Computed values

CuCoMnO4 (C2221) by r²SCAN+U -> enthalpy of formation -1.41 eV/atom
TiW₃P₄ (titanium tungsten phosphide) (Pm) by r2SCAN -> bare plasma frequency ω_pl 3.04 eV, root-mean-square Fermi velocity 3.18 ×10⁵ m/s, electrical resistivity times electron MFP 18.3 ×10⁻¹⁶ Ω m², lowest plasma frequency ω_p 2.55 eV, maximum plasma frequency 3.36 eV, resistivity–mean free path product along the best axis 16.2 ×10⁻¹⁶ Ω m²
BaSr₂Be₄Si₄B₄O₂₁ (Pmn2₁) by r2SCAN -> volume 10.0 Å³ per atom
MoP (P-6m2), dilute V solute by r2SCAN (remark: it replaces Mo; with a chemical potential of -1.16 eV for the replaced atom) -> enthalpy of dissolution of the solute from its elemental form -1.50 eV
2H-WSe₂, N interstitial by HSE06 -> ZPL energy for electron capture by the 0 charge state 0.77 eV, lattice reorganization energy λ (e⁻ capture, initial q = 0) 0.10 eV, mean phonon energy ħω for electron capture at q = 0 33 meV, classical energy barrier to non-radiative electron capture by the defect in charge state 0 1.21 eV, peak photon energy emitted if electron capture by the 0 charge state is radiative 0.68 eV, spectral width of the emission at room temperature (e⁻ capture, initial q = 0) 0.18 eV
Sm-Rh-In compound SmRhIn (P6̄2m) by r2SCAN -> first-neighbor distance r(Rh–In) 2.75 Å, first-neighbor distance r(Sm–Rh) 3.03 Å
Co-Mn-Sn compound Co₂MnSn (Fm3̄m) by PET-OMATPES (a learned potential that was trained on r²SCAN), at its own relaxed structure and not DFT's -> volume 13.2 Å³ per atom [observed: volume = 13.57 Å³/atom (diffraction)]
Ca-Al-Sn compound Ca₃AlSn₂ (Pnma), Mössbauer hyperfine parameters of 119Sn by r2SCAN -> ⟨δ⟩ relative to CaSnO₃ or SnO₂ 1.87 mm/s
NaCa2AcO4 (I4/mmm) by r²SCAN + SOC -> spin-splitting energy ΔE (VB) 0.00 meV, valence-band spin-splitting strength α_v 0.00 eV Å, spin splitting of the conduction band 0.00 meV, linear spin-splitting coefficient of the conduction band 0.00 eV Å
Ba8Au2In3 (Cmmm) by r2SCAN -> reflectivity (450 nm) 49 %, reflectivity (550 nm) 52 %, reflectivity (633 nm) 53 %, reflectivity (650 nm) 53 %
Zr-Pd-Cu compound Zr₂Pd₃Cu (P4mm) by r2SCAN -> volume 16.8 Å³ per atom
amorphous Ge₁₄Sb₃₇S₄₉ (at.%) by r²SCAN+rVV10 (remark: a learned potential made the glass; this method failed its lab check; its conductivities tend to be low) -> AF thermal conductivity at room temperature 0.173 W m⁻¹ K⁻¹, thermal diffusivity coefficient at room temperature 0.125 mm²/s